[r2SCAN] Nb-Co-Ir compound NbCo₂Ir (space group Cmcm, No. 63): bulk modulus B = 219 GPa
[HSE06] strontium zirconium bismuth oxide (SrZrBi₂O₈) (space group C2/m, No. 12): bulk modulus B = 148 GPa
[r2SCAN] cadmium scandium sulfide (CdSc₂S₄) (space group Imma, No. 74): bulk modulus B = 68 GPa
[r2SCAN] bismuth scandium oxide (Bi₃ScO₆) (space group R-3, No. 148): bulk modulus B = 86 GPa
[HSE06+D3, Reuss's bound, as under hydrostatic pressure] dolomite CaMg(CO₃)₂ (space group R-3, No. 148): bulk modulus B = 96 GPa; vs experiment: bulk modulus = 94.9 GPa (dolomite, single crystal, 298 K, adiabatic)
[r2SCAN] Ba₂GaHP₄O₁₄ (space group P-1, No. 2): bulk modulus B = 66 GPa
[r2SCAN] BaTiNb2O8 (space group C2/m): bulk modulus B = 44 GPa
[PBEsol] In₃AsS₃ (space group P2₁/m, No. 11): bulk modulus B = 54 GPa
[PBEsol] ordered MgS₀.₂₅Se₀.₅Te₀.₂₅ (space group Pmm2, No. 25): bulk modulus B = 46 GPa
[r2SCAN0] δ-NbN: bulk modulus B = 354 GPa; vs experiment: bulk modulus = 292 GPa (single crystal, from measured single-crystal elastic constants)
[r2SCAN] silver copper fluoride (Ag₃CuF₈) (space group R-3m, No. 166): bulk modulus B = 99 GPa
[r2SCAN] Y-Rh-In compound Y₂Rh₃In (space group R-3m, No. 166): bulk modulus B = 132 GPa